Simulation summary

When GaScIn2N4 in R-3m is calculated with DFT-PBEsol, the entropy at 298.15 K is 171.76 J/(mol K).

In experiments on InSb (zincblende, F-43m), the standard entropy is 86.2 J/(mol K) (298 K). When wurtzite InSb in P6_3mc (wurtzite input cell) is calculated with DFT-PBEsol, the entropy at 298.15 K is 89.38 J/(mol K).

Measurements on NbB2 (hexagonal, P6/mmm) at ambient pressure find a standard entropy of 37.4 J/(mol K) (298 K). We ran DFT-PBEsol on AlB2-type NbB2 (external pressure of 8 GPa) and found that its entropy at 298.15 K is 37.08 J/(mol K).

When hexagonal ReB2 in P6_3/mmc is calculated with DFT-PBEsol, the entropy at 298.15 K is 38.85 J/(mol K).

We ran PET-OMAD-S (machine-learned potential) on B3N2As in I-4m2 and found that its entropy at 298.15 K is 48.612 J/(mol K).

We ran PET-OMAD-S (machine-learned potential) on TiSiSe in P4/nmm and found that its entropy at 298.15 K is 74.85 J/(mol K).

We ran DFT-PBEsol on In2NP in R3m and found that its entropy at 298.15 K is 114.92 J/(mol K).

We ran PET-OMAD-S (machine-learned potential) on K2PtC2 in P-3m1 and found that its entropy at 298.15 K is 168.40 J/(mol K).

When Ga2AsN in P-4m2 is calculated with DFT-PBEsol, the entropy at 298.15 K is 105.64 J/(mol K).

Measurements on NiAl3 (orthorhombic, Pnma) find a standard entropy of 110.7 J/(mol K) (298 K). We ran PET-OMAD-S (machine-learned potential) on NiAl3 in P-6m2 and found that its entropy at 298.15 K is 103.00 J/(mol K).

We ran DFT-PBEsol on YGa2 in P6/mmm and found that its entropy at 298.15 K is 111.87 J/(mol K).

When MoVC2 in P-3m1 is calculated with PET-OMAD-S (machine-learned potential), the entropy at 298.15 K is 58.68 J/(mol K).

We ran PET-OMAD-S (machine-learned potential) on NbGa3 in I4/mmm and found that its entropy at 298.15 K is 136.28 J/(mol K).

Experiment gives Sn (β, I41/amd) at ambient pressure a standard entropy of 51.6 J/(mol K) (298.15 K). We ran DFT-PBEsol on β-Sn (external pressure of 4.5 GPa) and found that its entropy at 298.15 K is 47.58 J/(mol K).

We ran DFT-PBEsol on MgHgSe2 in P3m1 and found that its entropy at 298.15 K is 167.88 J/(mol K).

When NiAs-type SnCu in P63/mmc is calculated with DFT-PBEsol, the entropy at 298.15 K is 78.50 J/(mol K).

When Al3PSb2 in P3m1 is calculated with PET-OMAD-S (machine-learned potential), the entropy at 298.15 K is 180.60 J/(mol K).

When Ti2TaC2N in P-3m1 is calculated with PET-OMAD-S (machine-learned potential), the entropy at 298.15 K is 96.00 J/(mol K).

When CuGaO2 (R-3m) at ambient pressure is measured, the standard entropy is 83.3 J/(mol K) (298 K). When delafossite CuGaO2 in R-3m (at 5 GPa) is calculated with DFT-PBEsol, the entropy at 298.15 K is 80.72 J/(mol K).

We ran DFT-PBEsol on K3As in P6_3/mmc and found that its entropy at 298.15 K is 195.96 J/(mol K).

When CdHgTe2 in P3m1 is calculated with PET-OMAD-S (machine-learned potential), the entropy at 298.15 K is 206.08 J/(mol K).

When Re (P63/mmc) is measured, the standard entropy is 8.73 cal/(mol K) (298.15 K). When hcp Re is calculated with PET-OMAD-S (machine-learned potential), the entropy at 298.15 K is 37.79 J/(mol K).

We ran DFT-PBEsol on In2AlN3 in P-3m1 and found that its entropy at 298.15 K is 120.66 J/(mol K).

When InAlN2 in R-3m is calculated with DFT-PBEsol, the entropy at 298.15 K is 69.84 J/(mol K).

In experiments on LaC2 (I4/mmm), the standard entropy is 17 cal/(mol K) (298 K). We ran DFT-PBEsol on tetragonal LaC2 in I4/mmm and found that its entropy at 298.15 K is 71.34 J/(mol K).

In the lab, CuI (F-43m) shows a standard entropy of 96.6 J/(mol K) (298.15 K, from the low-temperature data reported by King et al.). When wurtzite CuI is calculated with DFT-PBEsol, the entropy at 298.15 K is 89.02 J/(mol K).

Experiment gives PdO (P42/mmc) a standard entropy of 9.3 cal/(mol K) (298 K). When tetragonal PdO in P42/mmc is calculated with DFT-PBE, the entropy at 298.15 K is 42.64 J/(mol K).

When Al3NP2 in P3m1 is calculated with PET-OMAD-S (machine-learned potential), the entropy at 298.15 K is 119.58 J/(mol K).

When gamma''-NbNi3 in I4/mmm is calculated with PET-OMAD-S (machine-learned potential), the entropy at 298.15 K is 114.20 J/(mol K).

We ran DFT-PBEsol on 2H-SiGe and found that its entropy at 298.15 K is 51.64 J/(mol K).

We ran PET-OMAD-S (machine-learned potential) on Ca2As in I4/mmm and found that its entropy at 298.15 K is 110.82 J/(mol K).

When SrAuSb in P63/mmc is calculated with DFT-PBEsol, the entropy at 298.15 K is 143.19 J/(mol K).